DFT results

At the r²SCAN+rVV10 level, calcium magnesium telluride (Ca<sub>3</sub>MgTe<sub>4</sub>) (Cmmm, No. 65) shows a volume of 30.5 A^3/atom.
At the r2SCAN level, aluminum antimonate (Cmcm, No. 63) shows a volume of 11.5 A^3/atom.
According to r²SCAN+rVV10, C16H16CuN2O5 (P-1) has a volume of 9.3 A^3/atom.
At the r2SCAN level, ytterbium rhodium hydride (Yb<sub>3</sub>Rh<sub>2</sub>H<sub>12</sub>) (P-3m1, No. 164) shows a volume of 9.7 A^3/atom.
At the PET-OMat-S (machine-learned potential) level, zirconium tungsten carbide (Zr<sub>2</sub>W<sub>2</sub>C<sub>3</sub>) (Imm2, No. 44) shows a volume of 12.9 A^3/atom.
According to HSE06, SrMoF6 (R-3) has a volume of 20.8 A^3/atom.
At the HISS level, Ti<sub>6</sub>CSb (R-3, No. 148) shows a volume of 15.8 A^3/atom.
At the r2SCAN level, Li<sub>3</sub>TaSe<sub>2</sub>Te<sub>2</sub> (Cmm2, No. 35) shows a volume of 33.5 A^3/atom.
According to r²SCAN+rVV10, Mg<sub>3</sub>O<sub>2</sub>S (P3, No. 143) has a volume of 12.2 A^3/atom.
Measurements on Gd2ReO5 (P4/n) find a volume of 13.13 Å³/atom (diffraction). At the r2SCAN level, gadolinium rhenium oxide (Gd<sub>2</sub>ReO<sub>5</sub>) (I4/m, No. 87) shows a volume of 13.6 A^3/atom.
According to r2SCAN, the Sr-Ir-Ga compound Sr<sub>3</sub>IrGa (Pmmn, No. 59) has a volume of 31.6 A^3/atom.
According to HSE06, the Zr-Ti-Ta compound ZrTiTa<sub>10</sub> (C2/m, No. 12) has a volume of 18.4 A^3/atom.
At the r2SCAN level, vanadium manganese phosphide (VMn<sub>3</sub>P<sub>4</sub>) (Pm, No. 6) shows a volume of 13.3 A^3/atom.
According to r²SCAN+U, NaLiFe2Si4O12 (C2) has a volume of 10.6 A^3/atom.
According to r²SCAN+rVV10, cesium bismuth nitride (CsBiN) (C2/m, No. 12) has a volume of 34.5 A^3/atom.
According to r²SCAN+rVV10, iridium niobium sulfide (IrNb<sub>3</sub>S<sub>8</sub>) (C2/c, No. 15) has a volume of 19.3 A^3/atom.